Simulation summary

At the DFT-PBEsol level, O8 Se1 Te3 in C2 shows a Debye characteristic temperature from elastic data of 272.8 K. At the DFT-PBEsol level, TaIr2In in Fm-3m shows a near-Fermi-level density of states (DOS, window half-width ≈ 0.2 eV) of 1.271 states/eV per atom and an average Fermi velocity of 2.461 10⁵ m/s. According to DFT-r2SCAN, TaMo2 in I4/mmm has a ρ_calc of 12.64 g/cm³, an energy relative to competing phases of -7 meV/atom, a cohesive energy of the solid of 6.59 eV atom⁻¹ and a N(E_F) of 0.37 per eV per atom. At the r²SCAN+rVV10 level, EuHAt in P4/nmm shows an electron density-of-states effective mass of 0.51 mₑ, an effective conduction band density of states (300 K) of 9.1e+18 cm⁻³, an energy separation to the next conduction band of the same spin of 0.00 eV, an energy of the opposite-spin conduction band minimum above the CBM of 0.47 eV, a hole mass of 28 mₑ and a density-of-states mass m_d* for holes of 24 mₑ. According to r²SCAN+rVV10, C10H12N6O4S2 in P-1 has an average volume per atom of 10.0 Å^3/atom. According to GFN1-xTB (tight binding), CuAu-ordered Ga2PAs has a lowest zone-center optical phonon frequency (negative if imaginary) of 75.38 cm^-1. At the DFT-r2SCAN level, Ru4ZnSi3 in P4/mmm shows a magnitude of the Zn quadrupole coupling constant of 1.10 MHz and a highest nuclear quadrupole resonance frequency of zinc of 0.329 MHz. At the DFT-HSE06 level, strontium gold antimonide (SrAu3Sb2) in P-1 shows a calculated E_g of 0.00 eV. According to HSE06 + spin-orbit coupling, electrons in M'-LuTaO4 in P2/c has a Seebeck coefficient (1e+18 cm⁻³ doping, 300 K) of -654 μV K⁻¹, a Seebeck coefficient (1e+19 cm⁻³ doping, 300 K) of -456 μV K⁻¹, a Seebeck coefficient (1e+20 cm⁻³ doping, 300 K) of -262 μV K⁻¹ and a Seebeck coefficient (1e+21 cm⁻³ doping, 300 K) of -96 μV K⁻¹. According to DFT-r2SCAN, intermetallic Cu2Ru10Ir15Co9 in P31m (closely spaced dopants) has a near-Fermi-level density of states (DOS, window half-width ≈ 0.4 eV) of 0.936 states/eV per atom, a degree of spin polarisation around E_F of -2.32 %, a total magnetic moment per cell of 19.38 μ_B, a maximum local spin moment of 1.989 μ_B and a pair interaction energy (negative = attractive) of -0.020 eV. According to r²SCAN+U, strontium lanthanum cobalt oxide (SrLaCoO4) in I4mm (300 K) has a lattice thermal conductivity (κ_l) along [100] of 7.7 W/m-K, a κ_L along b of 7.7 W/m-K and a lattice thermal conductivity along the c axis of 6.5 W/m-K. According to r²SCAN+rVV10, yttrium rhodium gold telluride (Y6Rh2AuTe3) in C2/m has an optical absorption per unit volume of a small spherical particle in water between 400 and 700 nm of 14 μm²/μm³ and an optical absorption per unit volume of a small spherical particle in water between 700 and 1350 nm of 11 μm²/μm³. According to DFT-r2SCAN, calcium palladium zirconium oxide (Ca2PdZrO6) in P21/c has a ΔH_f of -2.62 eV atom⁻¹. At the DFT-r2SCAN level, La1 O6 Ru1 Sr1 Zn1 in Pc shows a Λ_50 at 300 K (phonon BTE, r2SCAN) of 33.1 nm and a 4ph scattering rate Γ_4ph normalised by the total rate for heat-carrying modes at 300 K (BTE with r2SCAN force constants) of 7.3 %. According to DFT-r2SCAN, magnesium platinum germanide (Mg8PtGe2) in C2/m has a principal component of the electric field gradient at the germanium site of -1.96 ×10²¹ V/m², a magnitude of the Ge quadrupole coupling constant of 9.28 MHz and a highest nuclear quadrupole resonance frequency of germanium of 1.54 MHz. At the DFT-r2SCAN level, As1 In1 Se1 Zn1 in R3m shows a ρ_calc of 5.37 g/cm³, an energy relative to competing phases of 48 meV/atom and a cohesive energy of the solid of 2.89 eV atom⁻¹. At the r²SCAN+rVV10 level, lanthanum palladium platinum iodide (La4PdPtI2) in P2/m shows a CIE L* of 64, a color coordinate a* of 4, a CIE b* of 4 and a CIELAB chroma C* of 6. According to DFT-r2SCAN, TlH2AsO4 in Fdd2 has a n(Tl 6s) per atom summed over filled states of 1.9, a normalized first moment of the occupied Tl 6s projected density of states about the VBM of -1.94 eV, a n(Tl 6p) per atom summed over filled states of 0.5, a normalized first moment of the occupied Tl 6p projected density of states about the VBM of -2.56 eV, a n(H 1s) per atom summed over filled states of 0.4 and a normalized first moment of the occupied H 1s projected density of states about the VBM of -6.71 eV. According to r²SCAN+rVV10 with HSE06 band edges, the hexagonal CaP(10-10)/cubic AlP(110) heterojunction has an E_v(CaP) - E_v(AlP) of 1.45 eV and an E_c(CaP) - E_c(AlP) of 0.214 eV. When Na2Ni(SO4)2·4H2O (P21/c) is measured, the volume is 9.82 Å³/atom (294 K, diffraction). At the r²SCAN+U level, Na2Ni(SO4)2·4H2O in P21/c shows an average volume per atom of 9.7 Å^3/atom. According to DFT-r2SCAN, intermetallic HoGa3 in R-3m has an average QTAIM charge of Ho of 1.40 e and an average QTAIM charge of Ga of -0.47 e. According to r²SCAN+U, Fe1 Na1 O8 Se2 in C2/m has a bulk modulus of 40 GPa. At the DFT-r2SCAN level, YScRh in P-62m shows an average volume per atom of 21.9 Å^3/atom. At the r²SCAN on a learned potential's paths level, vanadium vacancy migration in vanadium silicide (V5Si) in Cmmm (path: the easiest) shows a migration energy ΔE_m of 1.04 eV.